crystal; symmetry; system; method; remark; result; observed
tetragonal diiron boride (101) deposited on trigonal CaCd2P2(10-11); -; -; r²SCAN+rVV10; this method failed a lab check: work of separation; work of separation 1.87 J/m^2; -
SiGeN2O; P1; +1.5% isotropic strain within the (001) plane; HSE; -; softest optical mode frequency at q = 0 (negative if unstable) 151.9 cm⁻¹; -
InPt4Sc5; P4/mmm; -; AM05; doubtful; DOS within ~0.2 eV of EF 0.634 states/eV per atom; -
M'-TaYO4; -; -; GGA-PBEsol; -; calculated E_gap 4.03 eV; optical gap 5.1 eV (at an unstated temperature, from absorption and luminescence, on a powder)
C28H46Ni; P-1; -; r²SCAN+rVV10; -; "spin splitting between the valence band edges 1.56 eV; energy separation between the spin-up and spin-down conduction band minima 1.56 eV"; -
ordered ZnSe0.875S0.125; F-43m; conduction electrons; HSE06 with spin–orbit coupling; -; "peak thermoelectric power factor per relaxation time at 300 K 1.5 ×10¹⁰ W/(m K² s); peak thermoelectric power factor per relaxation time at 600 K 4.2 ×10¹⁰ W/(m K² s); peak thermoelectric power factor per relaxation time at 900 K 7.5 ×10¹⁰ W/(m K² s)"; -
Ti4MgO8; F-43m; -; r²SCAN+U; -; "elastic stiffness C11 189 GPa; elastic stiffness C12 96.6 GPa; elastic stiffness C44 78.4 GPa"; -
ZnP2; Pna2_1; -; vdW-DF-C09; -; electron effective mass m* 0.49 m_e; -
Al2CaP2; R-3m; -; N12-SX; -; calculated E_gap 0.70 eV; -
PdAg3PtNb; Pm; Pm ordered phase; HSEsol; -; DOS within ~0.4 eV of EF 0.508 states/eV per atom; -
Ga4Au4Ba; P4_2/nmc; -; r²SCAN; -; "size of the Ga NMR quadrupolar coupling CQ 7.83 MHz; highest zero-field quadrupole resonance frequency of the Ga nuclei 3.91 MHz"; -
fluorite calcium fluoride (110) deposited on bcc tungsten(110); -; -; r²SCAN+rVV10; this method missed its lab check; zero-frequency relative permittivity of the film in the normal direction 6.98; -
Ag2GeF8; C2/m; -; HSE; -; calculated E_gap 2.50 eV; -
MgNa2GeO4; Pc; at T = 600 K; r²SCAN; -; "50% thermal conductivity accumulation frequency at 100 nm grain size 70 cm⁻¹; 90% thermal conductivity accumulation frequency at 100 nm grain size 185 cm⁻¹"; -
Ca3Au9In2; Immm; -; r²SCAN; -; "Re(ε) at 633 nm -14; ε″(633 nm) 13"; -
S0.51As0.28Se0.21 glass; -; -; r²SCAN with HSE06's shift; a learned potential made the glass; index of refraction at 1550 nm 2.445; -